DFT results

Task: estimate the GAM result for Al4 Cr1 [Im-3m] (remark: without LO-TO splitting).
Answer: highest phonon wavenumber at q = 0 (without LO–TO splitting) 466 1/cm

Task: estimate the r²SCAN+U+rVV10 result for Cs3Fe2Cl9 [P-3m1] (remark: has imaginary modes; without LO-TO splitting).
Answer: highest phonon wavenumber at q = 0 (without LO–TO splitting) 334 1/cm

Q: What does r²SCAN give for BiScV2O8 [P-3m1] (remark: has imaginary modes; without LO-TO splitting)?
A: The highest phonon wavenumber at q = 0 (without LO–TO splitting) is 984 1/cm.

Q: What does PET-OMAD-S (machine-learned potential) give for Pd1 Pt2 Zn3 Zr3 [P-62m] (remark: without LO-TO splitting)?
A: The highest phonon wavenumber at q = 0 (without LO–TO splitting) is 218 1/cm.

Q: What does r²SCAN give for Al3 F12 K1 Rb2 [R-3m] (remark: has imaginary modes; without LO-TO splitting)?
A: The highest phonon wavenumber at q = 0 (without LO–TO splitting) is 713 1/cm.

Q: What does r²SCAN give for As3 B4 Ga1 Sb2 [R3m] (remark: without LO-TO splitting)?
A: The highest phonon wavenumber at q = 0 (without LO–TO splitting) is 682 1/cm.

Task: estimate the PET-OMAD-S+D3(BJ) (machine-learned potential) result for HgZn4Se4Te [Imm2] (remark: without LO-TO splitting).
Answer: highest phonon wavenumber at q = 0 (without LO–TO splitting) 230 1/cm

Q: What does MACE-MPA-0 (machine-learned potential) give for Co5 Nb1 [Cmmm] (at the lattice parameters of NbIr₅) (remark: without LO-TO splitting)?
A: The highest phonon wavenumber at q = 0 (without LO–TO splitting) is 136 1/cm.

Q: What does r²SCAN give for PdSnF6 [R-3] (+1.5% biaxial strain in the (0001) plane, other dimensions held) (remark: without LO-TO splitting)?
A: The highest phonon wavenumber at q = 0 (without LO–TO splitting) is 551 1/cm.

Task: estimate the rigid-ion Morse (force field) result for Ba4Ge3O10 [I4/mmm] (-1.5% uniaxial strain along [110]) (remark: without LO-TO splitting).
Answer: highest phonon wavenumber at q = 0 (without LO–TO splitting) 723 1/cm

Task: estimate the SevenNet-0 (machine-learned potential) result for Au1 Lu2 O6 Sc1 [P-1] (remark: without LO-TO splitting).
Answer: highest phonon wavenumber at q = 0 (without LO–TO splitting) 614 1/cm

Q: What does r²SCAN+rVV10 give for Hf1 Nb1 Se8 Zr2 [C2/m] ((100) plane strained biaxially by +2%, remaining dimensions unchanged) (remark: without LO-TO splitting)?
A: The highest phonon wavenumber at q = 0 (without LO–TO splitting) is 254 1/cm.

Task: estimate the DFT-LDA result for F4 Li1 Rh1 [Cmmm] (uniaxial strain ε = +2.4% along [010]) (remark: without LO-TO splitting).
Answer: highest phonon wavenumber at q = 0 (without LO–TO splitting) 595 1/cm

Q: What does r²SCAN+U give for Bi2 Mn1 O6 Zn1 [R3] (remark: without LO-TO splitting)?
A: The highest phonon wavenumber at q = 0 (without LO–TO splitting) is 659 1/cm.

Task: estimate the r²SCAN result for Ge2 Mg1 Pd1 Y1 [I-4m2] (remark: without LO-TO splitting).
Answer: highest phonon wavenumber at q = 0 (without LO–TO splitting) 309 1/cm

Q: What does r²SCAN+rVV10 give for Ba2LaGaS5 [P-1] (remark: without LO-TO splitting)?
A: The highest phonon wavenumber at q = 0 (without LO–TO splitting) is 378 1/cm.

In experiments on unstrained SiC (15R, R3m), the highest zone-centre phonon is 965 cm⁻¹ (Raman).
Task: estimate the MACE-MPA-0 (machine-learned potential) result for 15R-SiC [R3m] (+0.8% biaxial strain in the (11-20) plane) (remark: without LO-TO splitting).
Answer: highest phonon wavenumber at q = 0 (without LO–TO splitting) 847 1/cm

Q: What does rev-vdW-DF2 give for Mg1 Te1 [R-3m] (uniaxial strain ε = -3% along [11-20]) (remark: without LO-TO splitting)?
A: The highest phonon wavenumber at q = 0 (without LO–TO splitting) is 257 1/cm.

Task: estimate the MACE-MPA-0 (machine-learned potential) result for Li1 O2 Sr1 [P4/mmm] (remark: without LO-TO splitting).
Answer: highest phonon wavenumber at q = 0 (without LO–TO splitting) 474 1/cm

Task: estimate the HSE result for Mo2 Nb4 W3 [P-3m1] (remark: without LO-TO splitting).
Answer: highest phonon wavenumber at q = 0 (without LO–TO splitting) 255 1/cm

Q: What does PET-OMAD-S (machine-learned potential) give for CaIn4Sb2 [R-3m] (remark: without LO-TO splitting)?
A: The highest phonon wavenumber at q = 0 (without LO–TO splitting) is 165 1/cm.

Measurements on C1 O2 (alpha-C1 O2 (cubic), Pa-3) find a highest zone-centre phonon of 2344 cm⁻¹ (film, 65 K, infrared transmission spectroscopy).
Task: estimate the r²SCAN+D3(BJ) result for C1 O2 [Pnma] (P = 3 GPa) (remark: without LO-TO splitting).
Answer: highest phonon wavenumber at q = 0 (without LO–TO splitting) 2433 1/cm

Task: estimate the PBEsol+U result for Eu2 Ir1 Mg1 O6 [P2₁/c] (remark: without LO-TO splitting).
Answer: highest phonon wavenumber at q = 0 (without LO–TO splitting) 677 1/cm

Task: estimate the PET-MAD-S 1.6 (machine-learned potential) result for Bi2 Ga3 In2 P3 [R3m] (at the lattice parameters of In₂Ga₃As₃Bi₂) (remark: without LO-TO splitting).
Answer: highest phonon wavenumber at q = 0 (without LO–TO splitting) 342 1/cm